Computed values

cubic Fr₂KGaCl₆ [Fm3̄m, No. 225] was studied in PET-MAD-S 1.6 (machine-learned potential) (remark: without LO-TO splitting), where its highest zone-center phonon frequency equals 292 cm⁻¹.
Y3Au3Sb4 [I-43d] was studied in r²SCAN (remark: without LO-TO splitting), where its highest zone-center phonon frequency equals 172 cm⁻¹.
trigonal Ge₃C [P3̄m1, No. 164] (in the Si₃C lattice) was studied in PET-OMAD-S (machine-learned potential) (remark: without LO-TO splitting), where its highest zone-center phonon frequency equals 711 cm⁻¹.
Within GGA-PBEsol, rhombohedral Ge₉C [R3m, No. 160] (+1.6% axial strain in the [0001] direction) (remark: without LO-TO splitting) is found to have a highest zone-center phonon frequency of 606 cm⁻¹.
cubic Sn₃As₄ [P4̄3m, No. 215] (at 2 gigapascals) was studied in r²SCAN (remark: without LO-TO splitting), where its highest zone-center phonon frequency equals 232 cm⁻¹.
rhombohedral Sc₂Se₃ [R3̄, No. 148] was studied in r²SCAN (remark: without LO-TO splitting), where its highest zone-center phonon frequency equals 312 cm⁻¹.
Within r²SCAN+U, orthorhombic CdVO₃ [Pnma, No. 62] (remark: without LO-TO splitting) is found to have a highest zone-center phonon frequency of 896 cm⁻¹.
Within r²SCAN, UPO [P4/nmm] (remark: doubtful; without LO-TO splitting) is found to have a highest zone-center phonon frequency of 383 cm⁻¹.
tetragonal Ru₄Zn₂SnGe [P4/mmm, No. 123] was studied in GGA-PBEsol (remark: without LO-TO splitting), where its highest zone-center phonon frequency equals 263 cm⁻¹.
Within r²SCAN, zinc-blende HgSe (-1.5% axial strain in the [111] direction) (remark: without LO-TO splitting) is found to have a highest zone-center phonon frequency of 117 cm⁻¹. Experiment gives unstrained HgSe (F-43m) a highest zone-centre phonon of 132 cm⁻¹ (far-infrared reflectivity).
Within r²SCAN+rVV10, GaPSe4 [I-4] (remark: without LO-TO splitting) is found to have a highest zone-center phonon frequency of 425 cm⁻¹.
triclinic ZnGa₂Se₂S₂ [P1, No. 1] was studied in r²SCAN (remark: without LO-TO splitting), where its highest zone-center phonon frequency equals 347 cm⁻¹.
tetragonal Na₂HgSiS₄ [I4̄2m, No. 121] (-1.5% axial strain in the [110] direction) was studied in GGA-PBEsol (remark: without LO-TO splitting), where its highest zone-center phonon frequency equals 532 cm⁻¹.
tetragonal SrNiSi [P4/nmm, No. 129] (under biaxial strain of +1% in the (001) plane) was studied in HSE (remark: without LO-TO splitting), where its highest zone-center phonon frequency equals 348 cm⁻¹.
Within r²SCAN, tetragonal CaZr₂Ir₂ [I4/mmm, No. 139] (under biaxial strain of +3% in the (001) plane) (remark: without LO-TO splitting) is found to have a highest zone-center phonon frequency of 229 cm⁻¹.
rhombohedral MnPd₃O₈ [R3̄m, No. 166] was studied in r²SCAN (remark: without LO-TO splitting), where its highest zone-center phonon frequency equals 609 cm⁻¹.
orthorhombic B₅P₄Sb [Imm2, No. 44] was studied in r²SCAN (remark: without LO-TO splitting), where its highest zone-center phonon frequency equals 798 cm⁻¹.
tetragonal Cs₂SrV₄O₁₂ [P4/mmm, No. 123] was studied in r²SCAN (remark: without LO-TO splitting), where its highest zone-center phonon frequency equals 1003 cm⁻¹.
Within r²SCAN+D3(BJ), rhombohedral H₄GeNCl₃ [R3, No. 146] (remark: without LO-TO splitting) is found to have a highest zone-center phonon frequency of 3417 cm⁻¹.
Ca3Ga3NbSi2O14 [P321] was studied in r²SCAN (remark: without LO-TO splitting), where its highest zone-center phonon frequency equals 997 cm⁻¹.
Within GGA-PBEsol, tetragonal CaLaMn₄As₄ [P4/mmm, No. 123] (remark: without LO-TO splitting) is found to have a highest zone-center phonon frequency of 300 cm⁻¹.
orthorhombic Tl₂CaO₄ [Cmcm, No. 63] was studied in r²SCAN (remark: has imaginary modes; without LO-TO splitting), where its highest zone-center phonon frequency equals 561 cm⁻¹.
Within r²SCAN, scheelite-type ThGeO₄ (remark: without LO-TO splitting) is found to have a highest zone-center phonon frequency of 774 cm⁻¹.
Within r²SCAN, famatinite (Cu₃SbS₄) (remark: without LO-TO splitting) is found to have a highest zone-center phonon frequency of 315 cm⁻¹. Experimentally, Cu3SbS4 (I-42m) has a highest zone-centre phonon of 344 cm⁻¹ (film, Raman).